| formula | space group | case | functional | remark | result | experiment |
|---|---|---|---|---|---|---|
| MnS6F2 | C2/m | - | r2SCAN+rVV10 | - | geometric thickness of one layer (without vdW radii) 3.31 Å; d_interlayer (bulk) 5.24 Å; minimum interatomic separation between neighbouring layers 2.89 Å | - |
| β-Al2TiO5 | Cmcm | Rh on Ti's site | r2SCAN, against HSE06's band edges | - | donor ionisation energy (EC − ED) 3.30 eV; acceptor level above the VBM 2.84 eV; deepest defect energy level (above the VBM or below the CBM, whichever is closer) 1.91 eV | - |
| CaMgAu2 | P4/mmm | - | HSE06 | - | lowest zone-centre optic mode frequency (negative when imaginary) 58.30 cm^-1 | - |
| Ba4Te3F2 | C2/m | - | r2SCAN+rVV10 | - | formation energy -2.75 eV per atom | - |
| Sn0.889Hf0.111Se2 | P-3m1 | disordered solid solution | HSE06 | - | calculated band gap with SOC 1.12 eV; calculated smallest direct gap 1.67 eV; calculated bandgap bowing coefficient b 1.72 eV | - |
| (121)-oriented AgAlGeSe4 surface | I-4 | - | r2SCAN+rVV10 | may be polar | surface formation energy 0.65 J/m^2 | - |
| CrCoAl5 | P4/mmm | - | r2SCAN | - | net magnetic moment μ 0.48 μB/atom | - |
| (112)-oriented La16NiSi11 surface | P-4 | non-spin-polarized | r2SCAN | - | surface formation energy 0.95 J/m^2 | - |
| HfSnO4 | Cmmm | - | r2SCAN | - | energy spacing of the two uppermost valence bands 0.52 eV | - |
| AuICl6 | P-1 | - | r2SCAN+rVV10 shifted to the HSE06 gap | - | n∞ 2.38; ε_inf 5.66; index of refraction at 589 nm 2.92; Δn (long-wavelength limit) 0.538; double refraction for 589 nm light 1.184; direct absorption edge (α = 1 μm⁻¹) 1.88 eV | - |
| Hf2ZrTa3Cu2 | I4mm | - | PBEsol | doubtful: it relaxed to a cell whose proportions differ from the given one's by over 8% | formation energy 0.11 eV per atom | - |
| C18H26CuN4O4 | P-1 | - | r2SCAN+rVV10 | - | E_hull 159 meV atom⁻¹; cohesive energy 4.65 eV per atom; volumetric mass density 1.55 g cm⁻³ | - |
| CuAu-ordered InGaP2 | P-4m2 | temperature: 300 | Boltzmann equation in r2SCAN+rVV10 | - | average lattice thermal conductivity at 300 K (r2SCAN+rVV10) 58.3 W/(m·K); smallest principal value of the lattice thermal conductivity tensor at 300 K from the Boltzmann transport equation with r²SCAN 50.85 W/(m·K); ratio of maximum to minimum directional lattice thermal conductivity at 300 K from the Boltzmann transport equation with the r2SCAN functional 1.22; average phonon linewidth-to-frequency ratio at 300 K from the Boltzmann transport equation with r2SCAN 0.26 %; proportion of κL due to wave-like phonon tunnelling at 300 K (Boltzmann equation, r2SCAN) 0.05 % | - |
| Ca3Ni2Sn4 | C2/m | - | r2SCAN | - | NN Ni–Sn separation 2.51 Å; NN Ca–Ni separation 3.10 Å; NN Ca–Sn separation 3.24 Å | - |
| cubic RbCaF3(100)/tetragonal LaCuOS(001) stack | - | - | r2SCAN+rVV10 | - | work of separation W_sep 0.622 J/m^2; closest atomic contact across the interface 2.06 Å; interface dipole -1.55 eV | - |
| tellurium (Te) | P6_3mc | - | r2SCAN+rVV10 | - | depth of the monolayer conduction band minimum below the vacuum level 4.37 eV; geometric thickness of one layer (without vdW radii) 3.62 Å; layer strain upon isolation from the bulk -0.2 %; d_interlayer (bulk) 6.60 Å; minimum interatomic separation between neighbouring layers 3.80 Å | - |
| BaCa2(AsO4)2 | R-3 | - | HSE06 | - | calculated smallest direct gap 6.10 eV | - |
| AgInW2O8 | P2/c | Ag on In's site, in the growth that favours it most | r2SCAN with HSE06 band edges | further charges may be stable | E_form (EF at midgap) 0.87 eV | - |
| LaPd4Sb | Cmmm | - | HSE06 | - | calculated band-gap energy 0.00 eV | - |
| ScSb3Te6 | R-3m | - | r2SCAN+rVV10 | - | calculated energy gap of a single layer in vacuum 0.85 eV | - |
| Hf2ON2 | P1 | - | r2SCAN | - | volume per atom 11.8 Å^3/atom | - |
| Mg3TiO5 | R-3m | - | r2SCAN | - | volumetric mass density 3.60 g cm⁻³; signed distance to the hull of all other phases (positive above) 10 meV atom⁻¹ | - |
| Ga3PAsSb | P3m1 | -1% uniaxial strain parallel to [0001] | r2SCAN | - | volume per atom 23.7 Å^3/atom | - |
| ScMg2Ir2 | Cmmm | - | r2SCAN | - | Im ε_inter at ħω = 0.5 eV 26; Im ε_inter at ħω = 0.75 eV 24; Im ε_inter at ħω = 1 eV 25; Im ε_inter at ħω = 1.25 eV 22; Im ε_inter at ħω = 1.5 eV 28; Im ε_inter at ħω = 2 eV 18 | - |
| IrNiSn4 | P4/mmm | - | HSE06 | without LO-TO splitting | highest optical phonon frequency at Γ 193 cm^-1 | - |
| CaMg2 | Fd-3m | - | PBEsol | - | volume per atom 27.6 Å^3/atom | CaMg2 (P63/mmc): volume = 28.62 Å³/atom (diffraction) |
| Co2PdFe2 | C2/m | - | EAM (force field) | without LO-TO splitting | highest optical phonon frequency at Γ 306 cm^-1 | - |
| Cd4ZnSe5 | I-4 | - | PBEsol | - | volume per atom 26.9 Å^3/atom | - |
| Rb4RhGeCl12 | P4/mmm | - | r2SCAN+rVV10 | - | bulk-to-shear modulus ratio 1.90; speed of sound (longitudinal) 3.10 km s⁻¹; shear wave velocity 1.72 km s⁻¹; vm 1.92 km s⁻¹; ΘD 193 K; κL,min 0.41 W/(m·K) | - |
| Na2LiMnH6 | Fm-3m | - | r2SCAN | - | E_hull 5 meV atom⁻¹; cohesive energy 2.34 eV per atom; volumetric mass density 2.04 g cm⁻³ | - |
| Cu2B2SeS3 | C2 | at a temperature of 600 K | r2SCAN | - | median MFP of heat-carrying phonons 75 nm; median group velocity of heat-carrying phonons 3.5 km s⁻¹; median phonon scattering time for heat-carrying modes 17 ps | - |
| Zr8Nb7InC16 | P-1 | - | r2SCAN | - | net magnetic moment μ 0.00 μB/atom | - |